Q: What does r2SCAN+rVV10 give for LaHfSbO5 (#29)?
A: The volume is 14.7 Å³ per atom.

Q: What does MACE-MPA-0 (machine-learned potential) give for Sr6Ir3ZnCd2 (#8)?
A: The volume is 35.2 Å³ per atom.

Experimentally, SiC (P63mc) has a volume of 10.34 Å³/atom (diffraction).
Q: What does AM05 give for wurtzite silicon carbide?
A: The volume is 10.3 Å³ per atom.

When NiFe (P4/mmm) is measured, the volume is 11.49 Å³/atom (diffraction).
Task: estimate the r²SCAN result for L10 NiFe (#123).
Answer: volume 11.2 Å³ per atom